{"formula": "LaIrGe", "sg": "#109", "xc": "PBEsol + SOC", "a-axis resistivity at room temperature [μΩ cm]": 120, "c-axis resistivity at room temperature [μΩ cm]": 97}
{"formula": "Al2O3 covered by Nb3Pd", "xc": "r2SCAN meta-GGA", "remark": "a learned potential made the glass; this method failed a lab check: effective work function on HfO₂", "effective gate work function φm,eff [eV]": 4.096}
{"formula": "LaY4Ag5", "sg": "#123", "xc": "r2SCAN meta-GGA", "reflectivity for light of wavelength 450 nm [%]": 42, "reflectivity for light of wavelength 550 nm [%]": 39, "reflectivity for light of wavelength 633 nm [%]": 53, "reflectivity for light of wavelength 650 nm [%]": 55}
{"formula": "calcium metaniobate", "sg": "#55", "measured": "CaNb2O6 (Pbcn): refractive index 2.07 (along a, alpha index), refractive index 2.19 (along c, immersion in S-Se melts)", "xc": "r2SCAN shifted to the HSE06 gap", "refractive index along the a axis at 589 nm": 2.11, "refractive index at 589 nm for light polarized along b": 2.20, "refractive index n in the crystallographic c direction at λ = 589 nm": 2.25}
{"formula": "Mn3AsCl2Br", "sg": "Pm", "case": "-1.5% biaxial strain in the (010) plane", "xc": "HSE06 hybrid DFT", "largest atomic spin magnetic moment [μB]": 4.544}
{"formula": "La4AuAl12", "sg": "#229", "xc": "r2SCAN meta-GGA", "L*": 84, "a*": -3, "b*": 1, "C* (CIELAB color)": 3}
{"formula": "Sr2FeTaO6", "sg": "#14", "xc": "r2SCAN+U", "formation energy [eV/atom]": -3.02}
{"formula": "CaSc3Pt4", "sg": "#123", "xc": "r2SCAN meta-GGA", "reflectivity for light of wavelength 450 nm [%]": 33, "reflectivity for light of wavelength 550 nm [%]": 58, "reflectivity for light of wavelength 633 nm [%]": 63, "reflectivity for light of wavelength 650 nm [%]": 64}
{"formula": "amorphous In76Ga18Zn6 oxide", "xc": "r2SCAN with HSE06's shift", "remark": "a learned potential made the glass", "refractive index at 633 nm": 2.103}
{"formula": "V3NiP4", "sg": "Pm", "xc": "r2SCAN meta-GGA", "stiffness matrix element C11 [GPa]": 269, "stiffness matrix element C12 [GPa]": 42.3, "stiffness matrix element C13 [GPa]": 109, "stiffness matrix element C22 [GPa]": 192, "stiffness matrix element C23 [GPa]": 76.6, "stiffness matrix element C33 [GPa]": 278}
{"formula": "rubidium metavanadate", "sg": "#57", "case": "electron transport", "xc": "HSE06 + SOC", "remark": "The electrons are so heavy that they may hop rather than move in bands, which the calculation assumes", "Seebeck coefficient at 900 K and a carrier concentration of 1e+18 cm⁻³ [μV K⁻¹]": -836, "Seebeck coefficient at 900 K and a carrier concentration of 1e+19 cm⁻³ [μV K⁻¹]": -637, "Seebeck coefficient at 900 K and a carrier concentration of 1e+20 cm⁻³ [μV K⁻¹]": -439, "Seebeck coefficient at 900 K and a carrier concentration of 1e+21 cm⁻³ [μV K⁻¹]": -238}
{"formula": "CdFe3(CO3)4", "sg": "#1", "xc": "r2SCAN+U", "TCW [K]": -14}